Calculated properties

r2SCAN run on tetragonal NaCu₂CmF₈ in I422 finished: crystallographic density D_x = 5.91 g cm⁻³, E_hull (compound itself excluded from the hull) = -3 meV per atom, E_coh per atom = 4.49 eV per atom
HSEsol run on monoclinic LiNbI₂Br₄ in C2 finished: atomic volume = 32.9 A^3/atom
RPBE run on C in Fd-3m, -0.8% uniaxial strain along [001] finished: lowest optical-branch frequency at the BZ center (negative for an imaginary mode) = 1285 cm⁻¹
SevenNet-0 (machine-learned potential) run on B11 TiCu, -3.6% (110) biaxial strain, out-of-plane dimension fixed finished: strain energy per atom = 50.01 meV per atom, average in-plane stress (σ_xx + σ_yy)/2 (tensile > 0) = -16.86 GPa
r2SCAN+U run on BaGdMo2O6 in P-1 finished: crystallographic density D_x = 7.31 g cm⁻³, E_hull (compound itself excluded from the hull) = 56 meV per atom
a learned potential, on a structure that the potential relaxed and DFT didn't run on tetragonal Pt₃Be₂Al₂Si₂ in I-4m2 finished: volume after relaxation with a machine-learning interatomic potential instead of DFT = 15.00 A^3/atom, MLFF formation energy E_form of the MLFF-optimised structure without DFT re-optimisation = -0.587 eV per atom, MLIP energy above competing phases (MLIP-relaxed structure, no DFT relaxation) = 119 meV per atom
AM05 run on cubic WRu₂Al in Fm-3m finished: atomic volume = 14.0 A^3/atom
PBEsol run on body-centered cubic Ba, at 3 GPa finished: bulk resistivity at room temperature = 37.2 μΩ·cm [expt.: Ba (bcc, Im-3m) at ambient pressure: resistivity 35.9 μΩ cm (293 K)]
PBEsol run on hexagonal NbMoSiC in P-6m2, at the lattice parameters of NbMoAlC finished: bulk resistivity at room temperature = 60.2 μΩ·cm
LDA run on B20 RuSi (remark: without LO-TO splitting) finished: highest optical phonon frequency at Γ = 451 cm⁻¹
HSE06 run on monoclinic Zn₂BeMoN₄ in Pc finished: theoretical minimum direct band gap = 3.47 eV
rSCAN run on rock-salt RbF, at 2 GPa finished: theoretical E_g = 6.58 eV [expt.: RbF (rock salt, Fm-3m) at ambient pressure: band gap 10.3 eV (mostly low-temperature values)]
r2SCAN run on rhombohedral K₂Ti₅C₃O₄ in R-3m finished: total magnetic moment per atom = 0.00 μ_B/atom
r2SCAN run on HoTl3In4 in P4/mmm finished: crystallographic density D_x = 9.59 g cm⁻³, density of states at the Fermi energy = 0.455 per eV per atom
PBE run on trigonal Al₅InN₆ in P31m, (0001)-plane biaxial strain: -3% finished: a = 5.375 Å, c = 5.230 Å, crystallographic density D_x = 4.235 g cm⁻³, average distance from each atom to its closest neighbor = 1.894 Å, shortest Al–X distance (X in the first shell) = 1.848 Å, maximum distance from Al to its first-shell neighbors = 1.919 Å
r2SCAN run on monoclinic Sc₂Re₂C₃ in C2/m finished: atomic volume = 12.6 A^3/atom
r2SCAN+U run on tetragonal CrPO₄ in I4₁md finished: theoretical E_g = 2.52 eV
optB88-vdW run on hexagonal Mo₃ZrN₄ in P-6m2 finished: formation enthalpy = -0.71 eV per atom
HSE06, of the electrons alone, at long wavelengths run on BeTiO3 in Cmcm finished: linear birefringence = 0.342, optical index n = 2.151
r2SCAN run on orthorhombic HgF₂ in Pnma finished: frequency of the lowest-lying optical mode = 39 cm⁻¹, Reststrahlen band width (Re ε < 0) within 30–330 cm⁻¹ = 87 cm⁻¹
r2SCAN+rVV10 run on BiPdO2I in Cmcm finished: theoretical minimum direct band gap = 1.28 eV
PBEsol run on SbGa3P4 in I-42m finished: theoretical E_g = 0.00 eV
r2SCAN run on cubic perovskite KPaO₃ finished: crystallographic density D_x = 6.39 g cm⁻³, E_coh per atom = 6.52 eV per atom
HSE06 run on cubic Na₃AuO in Pm-3m finished: atomic volume = 19.2 A^3/atom
PBEsol run on tetragonal CoNiSn₂ in P4/mmm finished: compression modulus = 137 GPa
r2SCAN+rVV10 run on rhombohedral HCl in R3 finished: main component V_zz of the chlorine EFG tensor = 29.50 10²¹ V/m², chlorine quadrupole asymmetry parameter = 0.11, ³⁵Cl NQR frequency = 29.20 MHz, ³⁵Cl nuclear quadrupole coupling constant = 58.28 MHz
r2SCAN+rVV10 run on KTaTe2 in P21/m finished: hyperbolic bandwidth = 0.12 eV, chroma C* = 7, CIE L* = 63, a* value = 1, b* = -6, total solar absorptance of a smooth, flat surface = 68 %
r2SCAN run on NaMgCoH4 in I4mm, no spin finished: formation enthalpy = -0.14 eV per atom
r2SCAN+D4 run on fluorite CdF₂ finished: ε(0) = 7.8 [expt.: static permittivity 8.49 (fluorite, 298 K)]
DD-r2SCANH with spin-orbit coupling run on rutile GeO₂ finished: theoretical E_g = 5.08 eV [expt.: band gap 4.68 eV (rutile, 10 K, optical absorption)]
PBEsol on HSE06 bands + SOC run on rhombohedral NaInSe₂ in R-3m finished: electron mobility averaged over all directions at 300 K = 78.70 cm2/V·s, 300 K electron mobility parallel to the basal plane = 86.62 cm2/V·s, mobility of electrons parallel to the c axis at T = 300 K = 62.85 cm2/V·s, 300 K hole mobility μ_p, avg. over crystal directions = 10.45 cm2/V·s, hole mobility within the (001) plane at 300 K = 14.56 cm2/V·s, hole mobility μ_h along [001] at 300 K = 2.241 cm2/V·s
r2SCANh run on orthorhombic NaV₂O₄ in Pnma finished: theoretical minimum direct band gap = 1.34 eV, crystallographic density D_x = 4.47 g cm⁻³